Computed values

At the r2SCAN+rVV10 level, TlPuS2 [R-3m] shows a magnetic moment of 0.0 μB/atom.
According to r2SCAN+U, Ag3CoF6 [Immm] has a magnetic moment of 0.0 μB/atom.
According to r2SCAN+U+rVV10, rhombohedral Ag4 Cl12 Cs1 Mn3 [R32] has a magnetic moment of 0.7 μB/atom.
According to r2SCAN, tetragonal Co8 Fe1 [I4/mmm] has a magnetic moment of 1.9 μB/atom.
At the r2SCAN level, tetragonal Cd1 F8 Rb5 [I-4] shows a magnetic moment of 0.1 μB/atom.
At the r2SCAN level, Nb6Mo5Fe [Immm] shows a magnetic moment of 0.0 μB/atom.
At the HSE06+D3 level, rhombohedral Cd1 Ga1 S1 Sb1 [R3m] shows a magnetic moment of 0.0 μB/atom.
According to r2SCAN, tetragonal Eu1 O12 P4 Rb2 [I-4] has a magnetic moment of 0.4 μB/atom.
According to r2SCAN, rhombohedral Cr1 Cu1 S2 [R3m] has a magnetic moment of 0.0 μB/atom.
At the r2SCAN level, tetragonal C1 Ga1 Hf1 Ti2 [P4/mmm] shows a magnetic moment of 0.2 μB/atom.
At the PBEsol+SOC level, tetragonal Ge2 Mg1 Nd1 Pt1 [I-4m2] shows a magnetic moment of 0.7 μB/atom.
According to HSEsol, calcite-type VBO3 [R-3c] has a magnetic moment of 0.4 μB/atom. Measurements on it find a net moment of 0.362 μB/atom (from static magnetisation).